Calculated properties

PBE predicts that the tin germanide Sn7Ge (P-43m) has a volume of 35.1 Å³ per atom.

bond-order (force field) gives zinc-blende CdSe (F-43m) (+0.5% biaxial strain in the (001) plane) a volume of 27.7 Å³ per atom. Experiment gives unstrained CdSe (P63mc) a volume of 28.05 Å³/atom (diffraction).

PBEsol predicts that LiZnP (F-43m) (at 3 GPa) has a volume of 14.6 Å³ per atom. In the lab, LiZnP (F-43m) at ambient pressure shows a volume of 16.08 Å³/atom (diffraction).

r2SCAN+rVV10 gives hauerite (MnS2) (Pa-3) a volume of 18.2 Å³ per atom. In experiments on it, the volume is 18.76 Å³/atom (diffraction).

PBEsol gives bcc tantalum a volume of 17.7 Å³ per atom. As measured, it has a volume of 18.01 Å³/atom (diffraction).

HSE06 gives the calcium copper phosphide CaCuP (P63/mmc) a volume of 18.7 Å³ per atom.

spline MEAM (force field) predicts that Mo (molybdenum) (Im-3m) has a volume of 15.9 Å³ per atom. Measurements on Mo (Im-3m) find a volume of 15.57 Å³/atom (diffraction).

r2SCAN gives LaPtSi (P63/mmc) a volume of 22.4 Å³ per atom.

r2SCAN predicts that the magnesium niobium boride Mg3NbB6 (R3m) has a volume of 10.6 Å³ per atom.

PBEsol gives the calcium magnesium antimonide CaMg2Sb2 (P-3m1) a volume of 27.9 Å³ per atom. Experiment gives CaMg2Sb2 (P-3m1) a volume of 28.51 Å³/atom (diffraction).

r2SCAN+rVV10 predicts that InAgSiTe4 (Cmcm) has a volume of 31.0 Å³ per atom.

r2SCAN+rVV10 predicts that Ca3AlAs3 (Pnma) has a volume of 24.3 Å³ per atom.